1. Sr2RhPdAl6 [R-3m]: r2SCAN electrons per atom (filled shells, Rh 4d) 8.6, band centre from the Fermi level (filled shells, Rh 4d) -3.31 eV, electrons per atom (filled shells, Pd 4d) 9.4, band centre from the Fermi level (filled shells, Pd 4d) -3.94 eV, electrons per atom (filled shells, Al 3p) 2.3, band centre from the Fermi level (filled shells, Al 3p) -2.88 eV
2. ordered SrIn0.25Ga0.75 [Pmm2]: r2SCAN electrons per atom (filled shells, Ga 4p) 2.8, band centre from the Fermi level (filled shells, Ga 4p) -1.40 eV
3. 15R-silicon carbide, at 5 GPa: r2SCAN lowest optical phonon at the zone centre (negative if imaginary) 170.9 cm⁻¹, mean electronic relative permittivity 6.561, long-wavelength refractive index (mean over directions) 2.561, birefringence (extraordinary less ordinary index) 0.044; vs experiment: SiC (15-layer polytype, R3m): size of the birefringence 0.0474 (doped, at 584 nm, interference fringes in a prism); SiC (15R, R3m) at ambient pressure: electronic permittivity 6.52 (in the basal plane, 300 K), refractive index 2.69 (at 589.5 nm, along c, 300 K)
4. Tl3Pm2ErTe6 [C2/m]: r2SCAN+rVV10 electron density of states mass 2.6 m_e, effective density of conduction states at 300 K 1.1e+20 per cm³, distance to the next conduction band 0.16 eV, hole mass 0.22 m_e, hole density of states mass 0.22 m_e, effective density of valence states at 300 K 2.5e+18 per cm³
5. ZnTaNbO6 [Pbcn]: HSE06 net magnetic moment 0.00 μB/atom
6. InTeS [P21/c]: r2SCAN+rVV10 (remark: has imaginary modes; without LO-TO splitting) highest zone-center phonon frequency 322 cm-1
7. Lu3BiMo2O12 [P2/c]: r2SCAN+U density 8.40 g/cm³, energy above competing phases 37 meV/atom
8. chalcopyrite zinc tin arsenide: r2SCAN+rVV10 field gradient Vzz (As) -16.1 ×10²¹ V/m², field gradient's asymmetry (As) 0.60, quadrupole coupling size (As) 121 MHz, highest NQR line (As) 64.1 MHz
9. Zn6GeO8 [Fm-3m]: PBEsol highest zone-centre vibration of the computed cell 584.3 cm⁻¹, Poisson's ratio (Hill average) 0.334, longitudinal speed of sound in a polycrystal 6.206 km/s, transverse speed of sound in a polycrystal 3.099 km/s, elastic Debye temperature 477.1 K
10. TaNb4VN6 [R3]: BEEF-vdW density of states within about 0.4 eV of the Fermi level 0.240 states/eV per atom
11. Al0.875Ga0.125As0.6875P0.3125/In0.4375Ga0.5625P heterojunction, pseudomorphic on GaAs(110): HSE06 + SOC electron barrier from the first layer into the second 0.079 eV, hole barrier from the first layer into the second -0.119 eV, calculated first layer's gap 1.982 eV, calculated second layer's gap 1.942 eV
12. tetragonal Zr2Cu(101) slab, terminated by Cu over Zr and, on the other side, terminated by Zr over Zr: r2SCAN mean surface energy 2.02 J/m², mean tensile surface stress averaged over directions 1.8 N/m
13. monolayer WSe2 on Bi(01-12): r2SCAN+rVV10 unrelaxed work of separation 0.337 J/m², spacing 3.443 Å, work function of the contact 4.076 eV, change of vacuum level on adding the sheet 0.112 eV
14. scandium thiophosphate [P-1], 2D sheet, layer count 2: r2SCAN+D3(BJ) cleavage energy 0.29 J/m2
15. Na3AgS2 [Ibam]: r2SCAN elastic constant (C44) 13.3 GPa, elastic constant (C55) 14.6 GPa, elastic constant (C66) 23.6 GPa
16. I4/mmm Bi2O2Se(103) on Pm-3m CsPbBr3(110): r2SCAN+rVV10 work of separation 0.40 J/m², shortest distance across 2.44 Å, interface dipole -0.58 eV
17. 1T-titanium disulfide [P-3m1], 2D sheet, layer count 2: LDA cleavage energy 0.41 J/m2
18. BiSbTe3 [P2/m], holes: r2SCAN + SOC (remark: The undoped crystal's own electrons and holes change the coefficient by 10 μV/K or more up to 10¹⁹ per cm³ at 300 K, up to 10²⁰ at 600 K and up to 10²⁰ at 900 K, and the second set's often at heavier doping and lower temperature too. Those values hang on the gap, and on giving electrons and holes the same relaxation time. r2SCAN usually makes a gap too narrow. HSE06 gives these bands a gap of 0.12 eV) Seebeck coefficient at 300 K (doping 1e+18 per cm³) 176 μV/K, Seebeck coefficient at 300 K (doping 1e+19 per cm³) 271 μV/K, Seebeck coefficient at 300 K (doping 1e+20 per cm³) 120 μV/K
19. TlAgI2 [I4/mcm], p-type carriers: r2SCAN + SOC Seebeck coefficient at 300 K (doping 1e+18 per cm³) 526 μV/K, Seebeck coefficient at 300 K (doping 1e+19 per cm³) 336 μV/K, Seebeck coefficient at 300 K (doping 1e+20 per cm³) 192 μV/K, Seebeck coefficient at 300 K (doping 1e+21 per cm³) 101 μV/K
20. C8H15B9O2Ru [P21]: r2SCAN+rVV10 energy above hull 295 meV/atom, cohesive energy 4.89 eV/atom, density 1.76 g/cm³
21. Th3Tl5(001) slab [Cmcm], terminated by Tl over 2 Th: r2SCAN work function 3.69 eV
22. KNa2BO3 [Pmmn], at 300 K: r2SCAN frequency below which heat is carried in 100 nm grains (50%) 76 cm-1, frequency below which heat is carried in 100 nm grains (90%) 227 cm-1
23. Mn2PtAuSb2 [R3m]: r2SCAN resistivity times mean free path along worst axis 26.9 ×10⁻¹⁶ Ω m², spin polarisation of current 94 %
24. Co4Pt3Sb [R-3m]: r2SCAN magnetisation μ0M in r2SCAN 0.02 T